Computed values

| formula | space group | system | experiment | functional | remark | result |
|---|---|---|---|---|---|---|
| CaZn2Se3 | Cc | - | - | DFT-r2SCAN | - | modulus of rigidity (G) 13 GPa; tensile modulus 36 GPa |
| cubic Ar(111) on GaSe(0001) [P6_3/mmc] | - | - | - | r2SCAN+rVV10 with HSE06 band edges | - | valence-band offset (film minus the substrate) -5.56 eV; conduction-band offset (film minus the substrate) 3.05 eV |
| Cs3LaY2S6 | C2/m | - | - | DFT-HSE06 | - | calculated direct gap Eg^dir 3.40 eV; calculated Eg^SOC 3.12 eV |
| Ca2FeNbO6 | P2_1/c | temperature: 600 K | - | r2SCAN+U | - | Λ_median of heat-carrying phonons 11 nm; v_median of heat-carrying phonons 3.7 km/s; median relaxation time of heat-carrying phonons 2.4 ps |
| CrPd6Au2 | C2/m | - | - | r2SCAN-L | - | total magnetic moment per atom 0.39 μ_B/atom |
| LaAuZn2Ge | I4mm | - | - | DFT-r2SCAN | - | N(EF) 0.41 per eV per atom |
| ordered Mg0.5Hg0.5SnP2 | I-4 | La dopant on a Hg site (La_Hg) | - | DFT-HSE06 | - | (+/0) defect level above the top of the valence band 1.35 eV; (+/0) defect level below the bottom of the conduction band 0.00 eV |
| B6Si | R-3m | - | - | PET-OMat-S (machine-learned potential) | without LO-TO splitting | highest optical phonon frequency at Γ 976 1/cm |
| ε-Ag3Sn | - | - | - | DFT-r2SCAN | - | mean Ag Bader volume 18.1 Å^3; mean Sn Bader volume 20.8 Å^3 |
| LaYCu4Si4 | Cmmm | - | - | DFT-HSE06 | - | formation energy from the elements -0.62 eV per atom |
| InGaS2Se | Cm | +2.25% (001) biaxial strain | - | r2SCAN+SOC | - | energy relative to the unstrained structure 4.901 meV per atom; ⟨σ∥⟩ (tension positive) 1.344 GPa |
| SrCuScS3 | Cmcm | Sr-on-Cu antisite (Sr_Cu) | - | DFT-HSE06 | - | (+/0) defect level above the top of the valence band 1.85 eV; (+/0) defect level below the bottom of the conduction band 0.04 eV |
| ordered GaSb0.75As0.25 | P-43m | temperature: 600 K | - | r2SCAN+rVV10 | - | frequency below which phonons contribute 50% of κL 41 1/cm; frequency below which phonons contribute 90% of κL 94 1/cm |
| FrGaH3 | C2/m | - | - | DFT-r2SCAN | - | energy separation ΔE to the next valence band 1.34 eV |
| Ag3Zn3Al2 | C2/m | - | - | DFT-r2SCAN | - | imaginary part of the interband dielectric function at 0.5 eV 104; imaginary part of the interband dielectric function at 0.75 eV 72; imaginary part of the interband dielectric function at 1 eV 53; imaginary part of the interband dielectric function at 1.25 eV 41; imaginary part of the interband dielectric function at 1.5 eV 35; imaginary part of the interband dielectric function at 2 eV 27 |
| LaZr3N5 | Cm | - | - | DFT-r2SCAN | - | formation energy from the elements -1.72 eV per atom |
| L21 ScCo2Sn | - | - | ordered moment = 0.55 μB (for Co, magnetization at 5 K) | MS1 | - | mean density of states in a window of roughly ±0.2 eV centred on EF 0.746 states/eV per atom; mean carrier speed at the Fermi energy 3.071 10⁵ m/s; spin polarization near EF -35.51 %; largest local spin magnetic moment μ_spin 1.043 Bohr magnetons |
| ScTiNi2Sn2 | R3m | - | - | DFT-r2SCAN | - | optical absorption per unit volume of a small spherical particle in water between 400 and 700 nm 11 μm²/μm³; optical absorption per unit volume of a small spherical particle in water between 700 and 1350 nm 2.3 μm²/μm³ |
| Au2Al3 | P-3m1 | - | - | DFT-HSE06 | - | lowest ω_opt(Γ) (< 0 if imaginary) 32.99 1/cm |
| quasi-skutterudite Ca3Co4Sn13 | - | - | - | DFT-r2SCAN | - | modulus of rigidity (G) 28.5 GPa; tensile modulus 76.1 GPa; ν 0.33; ρ 7.21 g/cc; incompressibility K 76.3 GPa; universal anisotropic index 0.39 |
| Cu(110)/1L-MoTe2 contact | - | - | - | r2SCAN+rVV10 with HSE06 band edges | this method failed a lab check: a barrier's change between two contacts, against spectra | electron barrier height 0.492 eV; hole barrier height 0.884 eV |
| HgTl2PbBr4 | C2/m | -2.25% biaxial strain parallel to (010), zero out-of-plane strain | - | DFT-r2SCAN | - | lowest ω_opt(Γ) (< 0 if imaginary) 19.93 1/cm; relative permittivity εr (electronic contribution, averaged over directions) 5.562; static refractive index n(0) averaged over directions 2.358 |
| KNa2AuO2 | Pnnm | - | - | DFT-r2SCAN | - | modulus of rigidity (G) 21.1 GPa; tensile modulus 53.1 GPa; ν 0.26; ρ 4.86 g/cc; incompressibility K 35.1 GPa; universal anisotropic index 1.5 |
| BaLaAuSeS2 | Cmcm | La-site vacancy (V_La), growth conditions giving the lowest defect formation energy | - | r2SCAN+rVV10 with HSE06 band edges | - | E_f(q = +1, EF = E_VBM) 2.40 eV; E_f(q = -1, EF = E_VBM) 3.34 eV; E_f(q = -3, EF = E_VBM) 4.84 eV |